HSE06 gives tetragonal LuO(OH) a calculated minimum direct band gap of 6.52 eV and a ρ of 8.67 g/cm3.
Experiment gives Ga0.5In0.5As (alloy, F-43m) a band gap of 0.81 eV. HSE06+D3(BJ) gives InGaAs₂ [Cm] a calculated band gap E_g of 0.2 eV.
r2SCAN predicts that Na₃PaSe₄ [P2/c] has an electronic contribution to the dielectric constant from r2SCAN of 5.46.
PBE gives D019 WIr₃ a formation energy per atom of -0.4 eV per atom.
r2SCAN predicts that BaCu₂O₃ [Cmmm] has a calculated minimum direct band gap of 1.20 eV.
MACE-MPA-0 (machine-learned potential) predicts that Au₃Ag₂Cu₂Al₂ [P3m1] has a lowest q = 0 optical phonon frequency ν_opt (minus sign if imaginary) of 32.13 cm-1.
PBEsol predicts that AgCuIn₂ [Pmm2] has a lowest q = 0 optical phonon frequency ν_opt (minus sign if imaginary) of 35.62 cm-1.
r2SCAN gives Y₃Cu₄Si₄ [Immm] a K_0 of 114 GPa.
PBE predicts that MnCo2 [I4/mmm] has a calculated band gap E_g of 0.0 eV.
When unstrained Ti2AlC (P63/mmc) is measured, the resistivity is 36 μΩ cm (295 K). PBEsol gives Ti2AlC MAX phase [P63/mmc] (+3% biaxial strain in the (0001) plane, other dimensions held) an electrical resistivity at 300 K of 13 μΩ-cm.
PBE+D3(BJ) gives Sr₂BrI₃ [P3m1] a calculated band gap E_g of 3.8 eV.
r2SCAN gives WGeSi(010) surface [Cmcm] (slab thickness = 8.1 Å) (remark: doubtful: it includes the strain energy of another functional's geometry) a surface energy σ of 2.0 J/m^2.
r2SCAN+rVV10 predicts that BaTlP [P6₃/mmc] has a formation energy per atom of -0.7 eV per atom.
LDA predicts that antifluorite Li₂S [Fm3̄m] has a lowest q = 0 optical phonon frequency ν_opt (minus sign if imaginary) of 354.7 cm-1 and an orientationally averaged electronic relative permittivity ε_r,∞ of 4.016.
PBEsol with the coupling to phonons predicts that θ-CuGa2 [P4/mmm] has an electronic specific heat coefficient γ of 2.41 mJ/(mol K²).
r2SCAN predicts that YNi4Pd [F-43m] has a calculated band gap E_g of 0.0 eV.
r2SCAN gives ZnGaAl₂Sb₄ [I4̄2m] a net spin moment of 0.0 μ_B/atom.
PBE gives NbWMo [I4mm] a near-Fermi-level density of states (DOS, window half-width ≈ 0.2 eV) of 0.429 states/eV per atom and a mean Fermi velocity ⟨v_F⟩ of 7.782 10⁵ m/s.
r2SCAN+rVV10 predicts that Ir₂S₂BrCl [Pmm2] has a net spin moment of 0.0 μ_B/atom.
MACE-MPA-0 (machine-learned potential) gives MoV₂ [Fd3̄m] a lowest q = 0 optical phonon frequency ν_opt (minus sign if imaginary) of 136.6 cm-1.
r2SCAN gives Mn3CrO8 [P1] (remark: the magnetic order is undecided) a net spin moment of 0.0 μ_B/atom.
PBEsol predicts that NiTe [R3m] has a line resistivity at 8 nm linewidth and 300 K (square cross-section) of 21.3 μΩ-cm.
r2SCAN gives MnOsAs [P6̄2m] a net spin moment of 1.3 μ_B/atom.
HSE06 predicts that AlBP₂ [R3m] (-2% [112̄0] uniaxial strain) has a calculated smallest valence-to-conduction band gap at the same k-point of 2.248 eV.